r2SCAN+rVV10 shifted to the HSE06 gap predicts that BaSrMnSe3 (barium strontium manganese selenide) (#63) has a n(0) of 2.27, a high-frequency dielectric constant of 5.16, a RI at 589 nm of 2.41, a birefringence Δn at long wavelengths of 0.047, a birefringence Δn at 589 nm of 0.066 and an energy at which direct absorption first reaches 1 per micrometre of 3.18 eV.
HSE06 gives In on Hf's site next to La on Hf's site in monoclinic HfO2 (P21/c) (remark: the host may rearrange around In_Hf–La_Hf(+1); a lower state of In_Hf–La_Hf(+1) may be missing; the host may rearrange around In_Hf(+1)) an Eb (> 0 is attractive) for In_Hf^{•} + La_Hf^{×} ⇌ (In_Hf–La_Hf)^{•} of 1.13 eV.
r2SCAN gives Rh4Zn3Si (rhodium zinc silicide) (#139) an absorption cross section per particle volume (C_abs/V) for a small sphere immersed in water, 400 to 700 nm of 16 μm²/μm³ and an absorption cross section per particle volume (C_abs/V) for a small sphere immersed in water, 700 to 1350 nm of 7.6 μm²/μm³.
r2SCAN+DMFT at 600 K with a fixed double counting, paramagnetic predicts that Ti8MnB18 (titanium manganese boride) (#166) (double counting: fixed, bands: r2scan, kelvin: 600) has an energy gap from paramagnetic DMFT of 0.0 eV, a long-time local moment from DMFT of 1.61 Bohr magnetons and a DMFT local moment μ_loc (instantaneous) of 2.47 Bohr magnetons.
r2SCAN predicts that intermetallic La8NiGa2 (#12) has a plasma frequency of 2.18 eV, a square root of the mean-square Fermi velocity of 2.58 ×10⁵ m/s, a product of resistivity and mean free path of 28.7 ×10⁻¹⁶ Ω m², a lowest free-carrier plasma energy of 1.84 eV, a highest plasma frequency ωp in any direction of 2.34 eV and a resistivity–mean free path product along the best axis of 25.0 ×10⁻¹⁶ Ω m².
PBEsol gives BaGa2Si2 (barium gallium silicide) (#164) (in the BaAl2Si2 lattice) a mean distance to the closest neighbouring atom of 2.660 Å and an average Ga-site bond length (4 nearest neighbors) of 2.538 Å.
AM05 gives the (110) intermetallic CuInSn2 surface (#123) (4.5 Å thick film) a work function φ of 4.25 eV.
r2SCAN with HSE06 band edges gives interstitial Pd (Pd_i) in GaAs (gallium arsenide) (in the growth environment that most promotes this defect) (remark: further charges may be stable) an E_f(q = +3, EF = E_VBM) of 2.69 eV, an E_f(q = +2, EF = E_VBM) of 2.17 eV and an E_f(q = 0, EF = E_VBM) of 2.06 eV.
r2SCAN+rVV10 gives C26H12N4S2 (#2) an energy above hull (E_hull) of 312 meV per atom, a cohesive energy Ec of 5.60 eV/atom and a mass per unit volume of 1.55 g/cm³.
r2SCAN gives La10Sn3P3 (P-62m) a resistivity–mean free path product along the worst axis of 58.5 ×10⁻¹⁶ Ω m².
r2SCAN predicts that intermetallic Pt4CuSn (#12) has a V/N of 15.6 Å³/atom.
r2SCAN + SOC predicts that electron transport in ZnAlON (#26) has a S (600 K, doping 1e+18 cm⁻³) of -420 uV/K, a S (600 K, doping 1e+19 cm⁻³) of -228 uV/K and a S (600 K, doping 1e+20 cm⁻³) of -79 uV/K.
PBEsol gives intermetallic SmNiGa4 (#63) a V/N of 16.9 Å³/atom.
r2SCAN gives Tc2P3 (technetium phosphide) (#12) an elongation of the equilibrium crystal shape of 1.08, a flatness of the equilibrium crystal shape of 1.087, a largest {hkl} Wulff area fraction of 30 %, a surface energy weighted by Wulff facet area fractions of 1.36 J m-2, a formation energy of a 5 nm nanoparticle of -0.438 eV/atom and a sphericity of the Wulff shape of 0.92.
r2SCAN+rVV10 gives C15H12BrClN2O3 (#9) a dNN(H–O) of 1.01 Å, a dNN(H–N) of 1.02 Å, a dNN(C–H) of 1.08 Å, a dNN(C–O) of 1.23 Å, a dNN(C–N) of 1.29 Å and a smallest carbon–carbon separation d_min of 1.38 Å.
r2SCAN predicts that Nd3NiGaS7 (neodymium nickel gallium sulfide) (#173) (T/K = 600) has a frequency ω at which the normalized cumulative κL of 100 nm grains reaches 50% of 39 cm-1 and a frequency ω at which the normalized cumulative κL of 100 nm grains reaches 90% of 101 cm-1.
PET-OMat-S (machine-learned potential) gives Mn5Te6 (manganese telluride) (#148) a V/N of 23.9 Å³/atom.
r2SCAN gives intermetallic La14InSn (#123) a log-log slope of magnetic moment versus volume of 3.16 and a bulk modulus of 29.4 GPa.
PBEsol gives intermetallic Sr3CdIn2 (#123) a lowest optical-branch frequency at the BZ center (negative for an imaginary mode) of 57.85 cm-1.
r2SCAN gives AgBC4N4 (#215) a mass per unit volume of 1.95 g/cm³, an E_compound − E_competing phases of 585 meV per atom and a cohesive energy Ec of 5.56 eV/atom. When AgBC4N4 (P-43m) is measured, the density is 1.964 g/cm³ (cubic, X-ray density).
r2SCAN gives Y2B3C (Pmm2) a spectral reflectance R(λ) at 450 nm of 40 %, a spectral reflectance R(λ) at 550 nm of 37 %, a spectral reflectance R(λ) at 633 nm of 35 % and a spectral reflectance R(λ) at 650 nm of 34 %.
r2SCAN gives NiIr (P4/mmm) a magnitude of the Ni spin magnetic moment with spin-orbit coupling of 0.37 Bohr magnetons.
HSE06 with spin-orbit coupling predicts that Hf5CO8 (P-3m1) has a calculated Eg of 2.30 eV.
r2SCAN gives InAs on (001) GaSb with Se substitution for Sb at the interface (areal density 1.33 × 10¹⁴ cm⁻²) a bulk-to-interface segregation energy ΔE_seg (GaSb bulk reference) of -0.26 eV.
PBEsol predicts that Ba3As5PN8O6 (#1) (remark: doubtful: the cell isn't fully relaxed) has a total (electronic + ionic) dielectric constant of 13.6.
vdW-DF-cx gives Pb4Al2O7 (lead aluminum oxide) (#147) a net magnetization of 0.00 μ_B/atom.
r2SCAN+U gives Ra2YWO6 (radium yttrium tungsten oxide) (#166) a me* of 1.20 m_e.
r2SCAN gives Ta3Nb2W (P21/m) a calculated Eg of 0.00 eV.
PBEsol gives AlSiCN (#156) (uniaxial ε_[11-20] = -2.4%, ε⊥ = 0) an energy difference ΔE with respect to the unstrained lattice of 8.713 meV per atom and a σ (uniaxial, tension positive) of -11.23 GPa.
rVV10 gives 2H-WSe2 (P63/mmc) (+3% shear strain between [11-20] and [0001]) a lowest optical-branch frequency at the BZ center (negative for an imaginary mode) of 19.19 cm-1, a κl,avg (300 K) of 29.79 W m⁻¹ K⁻¹, a lattice thermal conductivity perpendicular to the c axis at 300 K of 43.64 W m⁻¹ K⁻¹, a κph ∥ c at 300 K of 2.075 W m⁻¹ K⁻¹ and a κl,avg (300 K, no isotope scattering) of 31.84 W m⁻¹ K⁻¹. Experiment gives unstrained WSe2 (P63/mmc) a thermal conductivity of 40 W/(m K) (in the basal plane, 295 K, time-domain thermoreflectance) and a thermal conductivity of 2.45 W/(m K) (along c, 295 K, time-domain thermoreflectance).
r2SCAN predicts that La6Sn3O2 (I4/mmm) has an enthalpy of formation of -1.70 eV/atom.
GAM gives a Zn atom occupying an As lattice site (Zn_As) (site 1 of 3) in Ba2AuCu3As4 (barium gold copper arsenide) (#21) (substituted fraction x = 1/12) (remark: doubtful: it includes the strain energy of another functional's geometry) a ΔE_sub of 0.40 eV.